First-principles data

compound & symmetry & method & remark & bulk modulus B [GPa] & experimental value \\
\hline
AgC$_4$InN$_2$P$_2$ & Cmm2, #35 & PET-OMAD-S (machine-learned potential) & - & 26 & - \\
La$_2$RuSn$_4$ & Amm2, #38 & r2SCAN & - & 69 & - \\
Ba2NiIrZn6 & R-3m & r2SCAN & - & 63 & - \\
Ta₈MoGa₂Ge & Cccm & r2SCAN & - & 198 & - \\
Al$_2$MnO$_4$ spinel & - & revPBE+D3 & D3 may have made this false & 186 & bulk modulus 200 GPa (single crystal, Brillouin scattering) \\
Cu2NiO3 & Pmmn & r2SCAN+U & - & 127 & - \\
Bi$_5$CsS$_8$ & C2/m, #12 & r2SCAN+rVV10 & - & 35 & - \\
CoSi$_{64}$ & R$\bar{3}$m, #166 & r2SCAN & - & 97 & - \\
HoVO4 & I41/amd & r2SCAN & - & 148 & bulk modulus 143 GPa (powder, high-pressure X-ray diffraction in argon) \\
B$_6$CScTi$_3$ & R3m, #160 & r2SCAN & - & 239 & - \\
K4TeO5 & I4 & r2SCAN & - & 29 & - \\
Nb$_2$PZr & Cmcm, #63 & r2SCAN & - & 172 & - \\
PrSi & Pnma, #62 & r2SCAN & - & 79 & - \\
Fe2SbSe3 & Pm & r2SCAN & - & 51 & - \\
Y2NiZn & Amm2 & r2SCAN & - & 68 & - \\
Cu$_2$S$_4$SiSr & P3$_1$21, #152 & r2SCAN & - & 69 & - \\
La$_2$Pt$_3$Si & Pmm2, #25 & r2SCAN & - & 110 & - \\
Pd(NO$_3$)$_2$·2H$_2$O & P2$_1$/c, #14 & r2SCAN+rVV10 & - & 27 & - \\
Mn$_3$O$_{25}$P$_6$Si$_2$ & R$\bar{3}$c, #167 & r2SCAN+U & - & 78 & - \\
wurtzite-stannite Cu$_2$MnS$_4$Si & - & r2SCAN & - & 81 & - \\
GeMgYb & Pnma, #62 & r2SCAN & - & 56 & - \\
Be$_5$Cu$_5$Pd$_2$ & P4/nmm, #129 & PBEsol & - & 168 & - \\
Ca$_2$GaGeN & P2$_1$/m, #11 & r2SCAN & - & 61 & - \\
BaCu$_4$P$_2$ & R$\bar{3}$m, #166 & MACE-MPA-0 (machine-learned potential) & - & 83 & - \\
Ba$_4$Pt$_3$ & I$\bar{4}$3d, #220 & r2SCAN & - & 36 & - \\
Mn$_3$Se$_2$Sn$_2$ & R$\bar{3}$m, #166 & r2SCAN & - & 46 & - \\
SrCaGeO4 & Cmcm & r2SCAN & - & 143 & - \\
Nb3Mo3SnSi & R3 & r2SCAN & - & 213 & - \\
Ru2GeSi & Fm-3m & PBEsol & - & 257 & - \\
Ge$_2$In$_3$PdSr$_3$ & P$\bar{6}$2m, #189 & r2SCAN & - & 51 & - \\
B$_2$CaO$_6$Zr & R$\bar{3}$, #148 & r2SCAN & - & 123 & - \\
O$_4$PbSiSr & P2$_1$2$_1$2$_1$, #19 & r2SCAN & - & 72 & - \\